When Ba2(C3O3N3)(OCN) [P-1] is calculated with an estimate of Ce³⁺'s light (PBEsol ΔSCF and a learned potential's force constants, scaled to measurement), the estimated E_em (Ce³⁺, 5d→4f) is 3.59 eV.
When Sr2AlO3Br [P4/nmm] is calculated with an estimate of Ce³⁺'s light (r²SCAN+U ΔSCF and a learned potential's force constants, scaled to measurement), the estimated E_em (Ce³⁺, 5d→4f) is 3.17 eV.
We ran an estimate of Ce³⁺'s light (PBEsol ΔSCF and a learned potential's force constants, scaled to measurement) on CaSc2O4 [Pnma] and found that its estimated E_em (Ce³⁺, 5d→4f) is 2.13 eV.
When ordered Sr0.5Ca0.5Be2Al2N4 [P4/m] is calculated with an estimate of Ce³⁺'s light (PBEsol ΔSCF and a learned potential's force constants, scaled to measurement), the estimated E_em (Ce³⁺, 5d→4f) is 1.96 eV.
When CaLu2O4 [Pnma] is calculated with an estimate of Ce³⁺'s light (r²SCAN+U ΔSCF and a learned potential's force constants, scaled to measurement), the estimated E_em (Ce³⁺, 5d→4f) is 2.47 eV.
We ran an estimate of Ce³⁺'s light (r²SCAN+U ΔSCF and a learned potential's force constants, scaled to measurement) on NaLi3CaGd4Mg3Si4O16F8 [C2] and found that its estimated E_em (Ce³⁺, 5d→4f) is 2.33 eV.